Simulation summary

| formula | symmetry | functional | remark | result | measured |
|---|---|---|---|---|---|
| orthorhombic FeMgGeO₄ | Imma | r²SCAN+U | - | number of electrons in occupied 3d states per Fe atom 6.2; occupied Fe 3d band center relative to the valence band maximum -3.38 eV; number of electrons in occupied 4s states per Ge atom 0.6; occupied Ge 4s band center relative to the valence band maximum -9.00 eV; number of electrons in occupied 4p states per Ge atom 1.0; occupied Ge 4p band center relative to the valence band maximum -5.99 eV | - |
| (Al₂O₃)₀.₄₁₈(TiO₂)₀.₄₁₁(ZrO₂)₀.₁₇ glass | - | r²SCAN+rVV10 | a learned potential made the glass | average Al Born effective charge Z* 3.03 e; average O Born effective charge Z* -2.15 e; average Ti Born effective charge Z* 4.49 e; average Zr Born effective charge Z* 4.89 e | - |
| tetragonal Ga₂AuCuS₄ | I4̄ | r²SCAN | - | hull distance 60 meV atom⁻¹; cohesive energy per atom 3.67 eV per atom; volumetric mass density 5.53 g/cm3; formation energy per atom including spin-orbit coupling -0.569 eV per atom | - |
| orthorhombic Ga₂Hf₃Sb | Pbcm | r²SCAN | - | plasma frequency 2.52 eV; Fermi velocity vF (rms) 3.16 ×10⁵ m/s; bulk resistivity × electron mean free path 26.7 ×10⁻¹⁶ Ω m²; lowest plasma frequency ωp 1.77 eV; largest intraband plasma frequency 3.40 eV; product of resistivity and electron mean free path along the most favourable axis 16.0 ×10⁻¹⁶ Ω m² | - |
| La2WO6 | P212121 | r²SCAN shifted to the HSE06 gap | - | n(0) 2.08; ion-clamped dielectric constant 4.32; refractive index at 589 nm 2.13; optical birefringence (λ → ∞) 0.036; birefringence at 589 nm 0.039; constringence 29 | - |
| orthorhombic Ni₅SrSb₂ | Immm | r²SCAN | - | ε1 at 633 nm -5.7; imaginary part of the dielectric function at 633 nm 11 | - |
| monoclinic PaMg₃Li₂Se₆ | C2/m | r²SCAN | - | mean Bader effective charge QB of Li 0.91 e; mean Bader effective charge QB of Mg 1.69 e; mean Bader effective charge QB of Pa 2.11 e; mean Bader effective charge QB of Se -1.50 e | - |
| tetragonal Pb₂CsCl₅ | I4/mcm | r²SCAN+rVV10 | - | ∂Eg/∂p -42.2 meV/GPa; calculated band gap volume deformation potential 0.77 eV; calculated logarithmic volume derivative of the minimum direct bandgap 0.18 eV; B 18.3 GPa | bulk modulus = 13.1 GPa (tetragonal layered, single crystal, 300 K, high-pressure single-crystal X-ray diffraction) |